First-principles data

C2H12B2N2 in P21/c was studied in HSE06+BSE, where its binding energy of the first direct exciton equals 1.375 eV, its optical gap (lowest bright exciton) equals 6.464 eV and its BSE refractive index at 589 nm equals 1.756. Within HSE06+BSE, Ca2LaTaO6 in R-3, No. 148 (remark: doubtful) is found to have a binding energy of the first direct exciton of 0.872 eV, an optical gap (lowest bright exciton) of 4.931 eV and a BSE refractive index at 589 nm of 2.123. ZnTa2O6 (zinc tantalate) in C2, No. 5 was studied in HSE06+BSE, where its binding energy of the first direct exciton equals 0.829 eV, its optical gap (lowest bright exciton) equals 4.971 eV, its strong-absorption onset (α = 10 μm⁻¹) equals 5.030 eV, its 589 nm reflectivity equals 13.65 % and its refractive index at 589 nm equals 2.172. ZnCN2 in P63/mmc was studied in G0W0+BSE, where its binding energy of the first direct exciton equals 0.465 eV and its BSE refractive index at 589 nm equals 2.075. Within HSE06+BSE, scheelite lutetium orthovanadate (remark: doubtful) is found to have a binding energy of the first direct exciton of 1.055 eV, an optical gap (lowest bright exciton) of 3.656 eV and a BSE refractive index at 589 nm of 2.269. ordered Hf0.5Ti0.5O2 in I41/amd, No. 141 was studied in HSE06+BSE, where its binding energy of the first direct exciton equals 0.631 eV and its BSE refractive index at 589 nm equals 2.171. When Hf0.5Ti0.5O2 (orthorhombic, Pbcn) is measured, the refractive index is 2.2 (film, at 550 nm, annealed, XPS Hf:Ti 0.38:0.62). Within HSE06+BSE, RbSrCO3F in P-6m2, No. 187 (-1% (10-10) biaxial strain) is found to have a binding energy of the first direct exciton of 2.047 eV and a BSE refractive index at 589 nm of 1.617. Within G0W0+BSE, PbCl4 (lead tetrachloride) in C2/c, No. 15 (external pressure of 4.5 GPa) is found to have a binding energy of the first direct exciton of 0.508 eV, an optical gap (lowest bright exciton) of 2.941 eV and a BSE refractive index at 589 nm of 2.242. KIF6 (potassium hexafluoroiodate) in R-3m, No. 166 was studied in HSE06+BSE, where its binding energy of the first direct exciton equals 2.365 eV, its optical gap (lowest bright exciton) equals 2.776 eV, its strong-absorption onset (α = 10 μm⁻¹) equals 2.668 eV, its 589 nm reflectivity equals 7.314 % and its refractive index at 589 nm equals 1.741. orthorhombic perovskite scandium aluminate was studied in HSE06+BSE, where its binding energy of the first direct exciton equals 0.862 eV, its optical gap (lowest bright exciton) equals 5.968 eV, its strong-absorption onset (α = 10 μm⁻¹) equals 5.862 eV, its 589 nm reflectivity equals 11.17 % and its refractive index at 589 nm equals 2.004. Within G0W0+BSE, beta-cristobalite-type germanium dioxide in I-42d, No. 122 (+1% (001) biaxial strain) is found to have a binding energy of the first direct exciton of 1.160 eV, an optical gap (lowest bright exciton) of 5.931 eV and a BSE refractive index at 589 nm of 1.665. In the lab, unstrained GeO2 (quartz, P3121) shows a refractive index of 1.735. KSeO2F (potassium fluoroselenite) in P21/m, No. 11 was studied in HSE06+BSE, where its binding energy of the first direct exciton equals 2.488 eV and its optical gap (lowest bright exciton) equals 2.320 eV. Na2SeO4 (sodium selenate) in I-42m, No. 121 was studied in HSE06+BSE, where its binding energy of the first direct exciton equals 3.073 eV, its optical gap (lowest bright exciton) equals 4.463 eV and its BSE refractive index at 589 nm equals 1.576. Measurements on Na2SeO4 (Fddd) find a refractive index of 1.52 (powder, at 589 nm, middle principal value, grain immersion). SiSH2 in Cm, No. 8 was studied in HSE06+BSE, where its binding energy of the first direct exciton equals 0.599 eV, its optical gap (lowest bright exciton) equals 2.616 eV and its BSE refractive index at 589 nm equals 2.935. Within HSE06+BSE, LaPtSbO6 in P312, No. 149 (-2.4% (10-10) biaxial strain) (remark: doubtful) is found to have a binding energy of the first direct exciton of 1.760 eV. Within G0W0+BSE, AgCdPO4 in I-4 is found to have a binding energy of the first direct exciton of 0.898 eV and a BSE refractive index at 589 nm of 1.720.